SnBi4S7 in Cm by HSE06 => cell parameter a 13.82 Å, cell length b 4.009 Å, c 11.79 Å, crystallographic density D_x 6.149 g cm⁻³, average nearest-neighbor distance ⟨d_NN⟩ 2.705 Å, β (conventional cell) 102.9 degrees
CsCl-type RhIn in Pm-3m, Zr substituting for In, 3.7% Zr by r2SCAN => cell parameter a 3.206 Å, average distance from the impurity site to the 8 nearest atoms 2.769 Å, change in average atomic volume 0.222 %
Cs2PbCl6 in P-3m1 by HSE06 => cell parameter a 7.460 Å, c 6.386 Å, crystallographic density D_x 3.700 g cm⁻³, average nearest-neighbor distance ⟨d_NN⟩ 2.801 Å
Zn3SeTe2 in C222 by HSE06 => cell parameter a 4.267 Å, cell length b 7.193 Å, c 9.507 Å, crystallographic density D_x 6.035 g cm⁻³, average nearest-neighbor distance ⟨d_NN⟩ 2.610 Å, minimum first-shell distance around Zn 2.553 Å
C6HfSi4Zr in Cm, monoclinic, biaxial ε_∥ = +1%, (001) plane by HSE06 => cell parameter a 5.621 Å, cell length b 9.977 Å, c 5.505 Å, crystallographic density D_x 5.188 g cm⁻³, average nearest-neighbor distance ⟨d_NN⟩ 1.931 Å, minimum first-shell distance around Hf 2.119 Å
AlMg4 in Immm, orthorhombic by PBEsol => cell parameter a 3.119 Å, cell length b 4.337 Å, c 15.60 Å, crystallographic density D_x 1.955 g cm⁻³, average nearest-neighbor distance ⟨d_NN⟩ 3.034 Å
BNaO8Si3 in P-1, triclinic by LAK => cell parameter a 6.809 Å, cell length b 7.181 Å, c 7.423 Å, unit-cell parameter α 115.65 degrees, unit-cell angle β 100.59 degrees, lattice angle γ 107.04 degrees; vs experiment: a = 7.839, b = 12.373, c = 6.807 Å (triclinic feldspar, B ordered in T1o, single crystal, 300 K, C-1 setting, single-crystal X-ray diffraction, on the paper's own axes)
cubic Hf3N4 in I-43d by PBEsol => cell parameter a 6.651 Å; vs experiment: a = 6.702 Å (powder)
Al9InSb10 in P1, triclinic, Ti_Al defect (site 9 of 9), 1 in every 18 substituted by r2SCAN => cell parameter a 4.404 Å, cell length b 7.625 Å, c 18.12 Å, average distance from the impurity site to the 4 nearest atoms 2.724 Å, change in average atomic volume 0.481 %
Al5B2P2As5 in R3m, +3% biaxial strain in the (0001) plane by r2SCAN => cell parameter a 3.914 Å, c 65.05 Å, crystallographic density D_x 3.424 g cm⁻³, average nearest-neighbor distance ⟨d_NN⟩ 2.302 Å, minimum first-shell distance around P 2.333 Å, distance from P to its farthest first-shell neighbor 2.386 Å
Mg2Si in Fm-3m by revTPSS => cell parameter a 6.339 Å; vs experiment: a = 6.39 Å (β, cubic, precipitate phase in Al-Mg-Si alloys)
CoFeTaTi in F-43m, cubic by r2SCAN => cell parameter a 6.048 Å
B7NP6 in I-4m2, tetragonal by r2SCAN => cell parameter a 3.130 Å, c 30.84 Å, crystallographic density D_x 3.029 g cm⁻³, average nearest-neighbor distance ⟨d_NN⟩ 1.904 Å
dimorphite (As4S3) in Pnma by BLYP (remark: it relaxed far from the starting structure) => cell parameter a 14.813 Å, cell length b 13.334 Å, c 16.783 Å; vs experiment: a = 9.12, b = 7.99, c = 10.1 Å (diffraction, on the paper's own axes)
SbSe2 in C2/m, monoclinic by HSE06+D3 => cell parameter a 16.20 Å, cell length b 4.048 Å, c 12.34 Å, crystallographic density D_x 5.625 g cm⁻³, average nearest-neighbor distance ⟨d_NN⟩ 2.504 Å, β (conventional cell) 125.3 degrees
rock-salt GaN in Fm-3m, cubic by r2SCAN => cell parameter a 4.225 Å, crystallographic density D_x 7.376 g cm⁻³, average nearest-neighbor distance ⟨d_NN⟩ 2.112 Å, shortest interatomic distance 2.112 Å; vs experiment: GaN (hexagonal, P63mc): density = 6.1 g/cm³ (293 K)
Cr3Si in Pm-3n, cubic by optB86b-vdW => cell parameter a 4.490 Å; vs experiment: a = 4.555 Å (A15)
C14 ZrAl2 in P63/mmc by HSE06+D3 => cell parameter a 5.200 Å, c 8.579 Å; vs experiment: a = 5.282, c = 8.748 Å (Zn2Mg type)
Co3TaTi2 in P4/mmm, tetragonal, Hf_Ti defect, 1 in every 8 substituted by PBEsol => cell parameter a 2.894 Å, c 9.398 Å, average distance from the impurity site to the 8 nearest atoms 2.568 Å, change in average atomic volume 1.668 %
3C-SiC in F-43m, +0.5% biaxial strain in the (111) plane by r2SCAN => cell parameter a 4.368 Å, crystallographic density D_x 3.195 g cm⁻³, average nearest-neighbor distance ⟨d_NN⟩ 1.887 Å, minimum first-shell distance around Si 1.887 Å, distance from Si to its farthest first-shell neighbor 1.893 Å, (111) out-of-plane strain -0.086 %; vs experiment: unstrained SiC (β (3C), F-43m): density = 3.21 g/cm³ (293 K); unstrained SiC (β, F-43m): a = 4.358 Å
Cr2MoO6V in R3, rhombohedral, Au_Cr defect (site 2 of 2), 1 in every 8 substituted by PBEsol => cell parameter a 4.884 Å, c 14.26 Å, average distance from the impurity site to the 6 nearest atoms 2.490 Å, change in average atomic volume 3.760 %
Fe2NiP in I-4 by PBE => cell parameter a 8.975 Å, c 4.369 Å; vs experiment: a = 9.04, c = 4.462 Å (rhabdite, Ni3P type, single crystal, natural meteorite crystal, X-ray diffraction)
AlGaSSe in P-3m1, trigonal by r2SCAN+D3(BJ) => cell parameter a 3.659 Å, c 15.98 Å
LiMoPO in Pmma, +1.2% biaxial strain in the (100) plane by r2SCAN => cell parameter a 5.820 Å, cell length b 3.143 Å, c 6.359 Å, crystallographic density D_x 4.279 g cm⁻³, average nearest-neighbor distance ⟨d_NN⟩ 2.069 Å, minimum first-shell distance around P 2.516 Å